Calculated properties

When PtCo2Ni2Si10 (space group R3m) is calculated with PBEsol, the near-Fermi-level density of states (DOS, window half-width ≈ 0.4 eV) is 0.194 states/eV per atom.
We ran r²SCAN+rVV10 on a-Ta0.53La0.21Si0.18Ti0.08O2.16 (remark: a learned potential made the glass) and found that its minimum thermal conductivity at 300 K (Cahill-Pohl model) is 0.74 W m⁻¹ K⁻¹, its high-T Cahill-Watson-Pohl minimum thermal conductivity is 0.80 W m⁻¹ K⁻¹, its longitudinal sound velocity v_l is 4.05 km s⁻¹ and its v_T is 2.18 km s⁻¹.
We ran r2SCAN on Tutton salt Tl2Zn(SO4)2·6H2O and found that its principal component of the electric field gradient at the thallium site is -3.65 ×10²¹ V/m², its η_Q(Tl) is 0.56, its principal component of the electric field gradient at the zinc site is -3.06 ×10²¹ V/m², its η_Q(Zn) is 0.60, its absolute value of eQV_zz/h at the zinc nucleus is 9.03 MHz and its maximum zinc nuclear quadrupole resonance (NQR) frequency is 2.55 MHz.
We ran r²SCAN+rVV10 on Sr2GaSnP (space group P21/m) and found that its ratio of bulk to shear moduli (K/G) is 1.60, its speed of sound (longitudinal) is 3.97 km s⁻¹, its transverse speed of sound is 2.32 km s⁻¹, its v_m is 2.57 km s⁻¹, its Debye temperature θ_D is 246 K and its minimum phonon thermal conductivity is 0.49 W m⁻¹ K⁻¹.
We ran r2SCAN on Ca6AgZn (space group I4/mmm) and found that its elastic shear modulus is 13.8 GPa, its modulus of elasticity is 34.7 GPa, its Poisson's ratio is 0.26, its density is 2.56 g/cm³, its bulk modulus −V(∂P/∂V) is 24.0 GPa and its universal anisotropy index (5G_V/G_R + K_V/K_R − 6) is 0.23.
When Fr3VCl6·4H2O (space group Immm) is calculated with r²SCAN+U shifted to the HSE06 gap, the threshold energy for direct absorption of 1 per micrometer is 6.10 eV, the calculated onset energy in excess of the band gap E_g is 2.59 eV, the threshold energy for direct absorption of 10 per micrometer is 6.31 eV, the direct absorption coefficient at 589 nm is 0.00 per μm and the ideal solar conversion efficiency of a 0.5 micron thick PV cell without phonon-assisted absorption is 0.0 %.
We ran mBEEF on CaCu6As2 (space group P4/mmm) and found that its near-Fermi-level density of states (DOS, window half-width ≈ 0.2 eV) is 0.303 states/eV per atom.
When TlHSnF6 (space group P1) is calculated with SevenNet-0 (machine-learned potential), the cell volume per atom is 17.5 Å3/atom.
When CoRuAlSi (space group Pmmm) is calculated with r2SCAN, the imaginary dielectric function ε_2 (interband only) at 0.5 eV is 21, the imaginary dielectric function ε_2 (interband only) at 0.75 eV is 21, the imaginary dielectric function ε_2 (interband only) at 1 eV is 24, the imaginary dielectric function ε_2 (interband only) at 1.25 eV is 21, the imaginary dielectric function ε_2 (interband only) at 1.5 eV is 16 and the imaginary dielectric function ε_2 (interband only) at 2 eV is 17.
When LaCm3O4Br4 (space group Amm2) is calculated with r²SCAN+rVV10, the electron DOS effective mass is 1.6 mₑ, the conduction band effective density of states N_c at 300 K is 5.2e+19 cm⁻³, the E(next same-spin CB) − E(lowest CB) is 0.07 eV, the effective mass (holes) is 10 mₑ, the m_h* (DOS) is 8.0 mₑ and the valence band effective density of states N_v at 300 K is 5.7e+20 cm⁻³.
When BiFeO3 (space group R-3) is calculated with r²SCAN+U shifted to the HSE06 gap, the refractive index in the long-wavelength limit is 2.18, the high-frequency dielectric constant is 4.77, the real refractive index (589 nm) is 2.29, the Δn(λ → ∞) is 0.132, the birefringence Δn at 589 nm is 0.153 and the Abbe coefficient is 14. Experimentally, BiFeO3 (R3c) has a refractive index of 2.91 (at 1550 nm, 298 K, polycrystalline film, spectroscopic ellipsometry). Experimentally, BiFeO3 (R3c) has a size of the birefringence of 0.34 (at 550 nm, optically negative, 297 K, retardation measured on an oblique cut).
When Mg12Zn6Ga (space group R-3) is calculated with r2SCAN, the absolute value of eQV_zz/h at the gallium nucleus is 1.55 MHz and the maximum gallium nuclear quadrupole resonance (NQR) frequency is 0.774 MHz.
When BaSe2 (space group C2/c) is calculated with HSE06, the calculated bandgap is 1.64 eV.
We ran r2SCAN on Sr3RuC4 (space group C2/m) and found that its real part ε_1 of the complex permittivity for 633 nm light is 6.5 and its imaginary dielectric function ε_2(633 nm) is 14.
When Rb2Zr(IO3)6 (space group R-3) is calculated with HSE06, the calculated bandgap is 4.72 eV.
When LiTlMgF6 (space group P4_2nm) is calculated with r²SCAN shifted to the HSE06 gap, the refractive index in the long-wavelength limit is 1.52, the high-frequency dielectric constant is 2.30, the real refractive index (589 nm) is 1.53, the Δn(λ → ∞) is 0.036, the birefringence Δn at 589 nm is 0.037 and the Abbe coefficient is 51.
When BaSrCu3AmO7 (space group Pmm2) is calculated with r²SCAN+U, the formation energy is -2.01 eV atom⁻¹.
We ran r2SCAN on Co4Ni (space group Immm) (+2.4% biaxial (100) strain at constant perpendicular cell length) and found that its mean distance to the closest neighbouring atom is 2.469 Å, its shortest Ni–X distance (X in the first shell) is 2.469 Å and its longest Ni bond length in the first coordination shell is 2.535 Å.
We ran r2SCAN on Mg3ZnO4 (space group P4/mmm) and found that its formation energy is -2.62 eV atom⁻¹.
When V2Ru3In (space group P4/mmm) is calculated with r2SCAN, the elastic shear modulus is 91.3 GPa, the modulus of elasticity is 239 GPa, the Poisson's ratio is 0.31, the density is 9.95 g/cm³, the bulk modulus −V(∂P/∂V) is 207 GPa and the universal anisotropy index (5G_V/G_R + K_V/K_R − 6) is 0.33.
We ran r2SCAN on CuHg2BSe4 (space group I-4) and found that its cell volume per atom is 22.4 Å3/atom.
We ran r²SCAN+rVV10 on Sb2Se2S (space group R-3m) and found that its elastic shear modulus is 22.6 GPa, its modulus of elasticity is 56.2 GPa, its Poisson's ratio is 0.24, its density is 5.50 g/cm³, its bulk modulus −V(∂P/∂V) is 32.2 GPa and its universal anisotropy index (5G_V/G_R + K_V/K_R − 6) is 1.7.
We ran r2SCAN on BaPt5Ge3 (space group Cmcm) and found that its ω_p is 3.01 eV, its rms electron group velocity at E_F is 4.17 ×10⁵ m/s, its electrical resistivity times electron MFP is 24.1 ×10⁻¹⁶ Ω m², its smallest intraband plasma frequency is 2.24 eV, its ħω_p (max) is 3.54 eV and its ρλ product along the best axis is 18.6 ×10⁻¹⁶ Ω m².
We ran r2SCAN on Y5Au2Bi (space group I4/mcm) and found that its second-order elastic constant C11 is 96.6 GPa, its second-order elastic constant C12 is 49.6 GPa, its second-order elastic constant C13 is 51.7 GPa, its second-order elastic constant C33 is 87.2 GPa, its second-order elastic constant C44 is 39.7 GPa and its second-order elastic constant C66 is 15.5 GPa.